Simulation summary

rock-salt lead selenide (Fm-3m), P = 4 GPa | rVV10 | V/N 28 Å³/atom; vs experimental value: PbSe (Fm-3m) at ambient pressure: volume 28.67 Å³/atom (298 K, diffraction)
Ge8Se7S (P-1), hydrogen in an interstitial position | r2SCAN+rVV10 with HSE06 band edges | transition level ε(+1/-1) measured from the VBM 0.74 eV | transition level ε(+1/-1) measured down from the CBM 0.67 eV
Ta3Cr (Immm) | RPA@r2SCAN | ΔHf 0.0 eV per atom
C12H14CuN4O4 (Fdd2) | HSE06 | calculated minimum direct band gap 4.29 eV
MoNi2Pd (Pmmm) | r2SCAN | per-atom electron population of the occupied Mo(4d) states 5.3 | DOS-weighted average of E − EF over occupied Mo 4d states -3.18 eV | per-atom electron population of the occupied Ni(3d) states 8.8 | DOS-weighted average of E − EF over occupied Ni 3d states -2.05 eV | per-atom electron population of the occupied Pd(4d) states 9.3 | DOS-weighted average of E − EF over occupied Pd 4d states -3.62 eV
titanium(III) oxyfluoride (P4/mmm) | r2SCAN | variation of reflectance R with polarisation at 555 nm 72 points
Ag2ZrTe3 (C2/m) | r2SCAN+rVV10 | hole effective mass at 8 degrees from the crystallographic c direction 0.26 mₑ | hole effective mass along b 0.37 mₑ | mh at 8° to the (100) plane normal 0.75 mₑ
zirconium silicon sulfide (P4/nmm), (110) in-plane biaxial strain of -3% | r2SCAN | (110) out-of-plane strain 1.369 %
LiBiPd2O4 (P4/nmm) | r2SCAN | ΔHf -1.1 eV per atom
lanthanum yttrium oxide (Ibca) | r2SCAN | wavenumber of the most intense Raman band 334 cm-1 | strongest Raman peak area as % of total spectral area 21 | Raman scattering efficiency of the most intense mode 77 ×10⁻⁹ per cm per sr | spectrally integrated Raman efficiency (all bands) 360 ×10⁻⁹ per cm per sr | ⟨ε∞⟩ 3.90
Mn3Fe2Pt (P3m1) | optB88-vdW (remark: not the ground state; doubtful: it includes the strain energy of another functional's geometry) | ΔHf 0.3 eV per atom
SrNiCuSi (P-6m2), neutral oxygen in an interstitial position, 32-atom supercell, referenced to the pure elements | HSE06 (remark: doubtful: it includes the strain energy of another functional's geometry) | formation energy E_f -3.9 eV
α-Sr2Cu(BO3)2, for T = 600 K | r2SCAN | 50% thermal conductivity accumulation frequency at 100 nm grain size 60 cm-1 | 90% thermal conductivity accumulation frequency at 100 nm grain size 189 cm-1
Ca2Pd4InSn, slab cut parallel to the (10-10) plane, film thickness ~8 Å | PBEsol | electron work function 3.6 eV
Na2VO(P2O7) (P21/c), (010) surface, ending in Na over O and O | r2SCAN+U | isotropic part of the surface stress tensor (positive for tension) 0.1 N/m
SrAc2MoO6 (P21/c) | r2SCAN+U | density 7.77 g/cm³ | energy above the lowest-energy combination of other phases 34 meV atom⁻¹
CeGdS3 (Pnma) | r2SCAN | conduction-band density-of-states effective mass 0.38 mₑ | Nc at 300 K 5.9e+18 cm⁻³ | energy distance to the next-lowest conduction band with the same spin orientation 0.24 eV | energy of the opposite-spin conduction band minimum above the CBM 0.06 eV | effective mass of holes 21 mₑ | valence-band density-of-states effective mass 9.0 mₑ
TiCoPtZn (F-43m), (100)-oriented surface, CoPt termination above TiZn | r2SCAN | electron work function 4.6 eV
BaS2O7 (P-1) | r2SCAN | high-frequency relative permittivity 2.12 | ε0 − ε∞ 3.86 | index of refraction 1.46 | birefringence Δn 0.022 | electronic zero-frequency reflectivity R(0) 0.035 | electronic contribution to the polarizability 12.4 Å³ per formula unit
lithium thiophosphate (Pmn21), for T = 300 K | r2SCAN | κL along a in a single 100 nm grain 2.9 W m-1 K-1 | b-axis lattice thermal conductivity of a single 100 nm grain 2.2 W m-1 K-1 | intragranular κ_lat along the c axis (grain size 100 nm) 3.6 W m-1 K-1
lithium lanthanum tungstate (P-1) | r2SCAN shifted to the HSE06 gap | threshold energy for direct absorption of 1 per micrometer 5.16 eV | calculated onset–gap separation (E_onset − E_gap) 0.10 eV | threshold energy for direct absorption of 10 per micrometer 5.50 eV | direct-transition absorption coefficient α(589 nm) 0.00 per μm | ideal solar conversion efficiency of a 0.5 micron thick PV cell without phonon-assisted absorption 0.0 %
MgTi5Mn4 (P4/mmm) | r2SCAN | principal component of the electric field gradient at the magnesium site -0.17 ×10²¹ V/m² | (Vxx − Vyy)/Vzz at the Mg site 0.00 | magnitude of CQ(Mg) 0.826 MHz | highest Mg NQR frequency 0.248 MHz
Rh2Te2BrCl (Cm) | r2SCAN+rVV10 shifted to the HSE06 gap | calculated onset–gap separation (E_onset − E_gap) 0.21 eV | threshold energy for direct absorption of 10 per micrometer 2.10 eV | direct-transition absorption coefficient α(589 nm) 10 per μm | ideal solar conversion efficiency of a 0.5 micron thick PV cell without phonon-assisted absorption 26.4 %
Ba4YSbO8 (Cmmm), (101)-oriented surface, O termination above Ba4YSbO6 | r2SCAN | surface LUMO depth below the bulk conduction band minimum 1.05 eV | isotropic part of the surface stress tensor (positive for tension) 1.3 N/m